Q: What does r²SCAN give for monoclinic Cs2BiReO6 (C2/c)?
A: The V/N is 25 Å³ per atom.

Q: What does r²SCAN+rVV10 give for hexagonal thallium(I) phosphate (Tl3PO4) (P6_3)?
A: The V/N is 19 Å³ per atom.

Task: estimate the r²SCAN fit to orders result for spinel cobalt chromite (Fd-3m) (transition: Curie).
Answer: θ_CW (fit to energies of magnetic configurations) -473 K
As measured, CoCr2O4 (Fd-3m) has a Curie-Weiss temperature of -650 K (spinel).

Task: estimate the PET-OMat-S (machine-learned potential) result for MoAl2 (P6/mmm).
Answer: lowest zone-centre optic mode frequency (negative when imaginary) -80.24 cm^-1

Task: estimate the Stillinger-Weber (force field) result for zinc-blende ZnSe (F-43m).
Answer: V/N 23 Å³ per atom
In the lab, it shows a volume of 22.55 Å³/atom (diffraction).

Q: What does r²SCAN give for monoclinic Ag2Hg7P8Br6 (C2/m)?
A: The DOS effective mass of electrons m_de is 1.00 mₑ, the minimum directional electron effective mass is 0.37 mₑ, the electron effective mass in the heaviest direction is 2.52 mₑ, the splitting between the lowest and next conduction bands at the conduction band minimum is 0.96 eV, the hole density-of-states effective mass is 1.59 mₑ and the effective hole mass m_h* along the direction of smallest mass is 0.44 mₑ.

Task: estimate the r²SCAN+rVV10 result for monoclinic TaNbO4Cl2 (P2_1/m).
Answer: DOS effective mass of electrons m_de 1.33 mₑ, minimum directional electron effective mass 0.29 mₑ, splitting between the lowest and next conduction bands at the conduction band minimum 0.25 eV, hole density-of-states effective mass 3.82 mₑ, effective hole mass m_h* along the direction of smallest mass 1.08 mₑ and effective hole mass m_h* along the direction of largest mass 8.84 mₑ

Task: estimate the r²SCAN result for cubic VCo2Zn (Fm-3m).
Answer: max. atomic moment 1.35 μ_B, magnetisation μ_0M 0.00 T, modulus of the electron spin polarization P(E_F) 0.0 % and magnetic energy difference ΔE = E_other − E_FM (lowest-energy other order) -87 meV per magnetic atom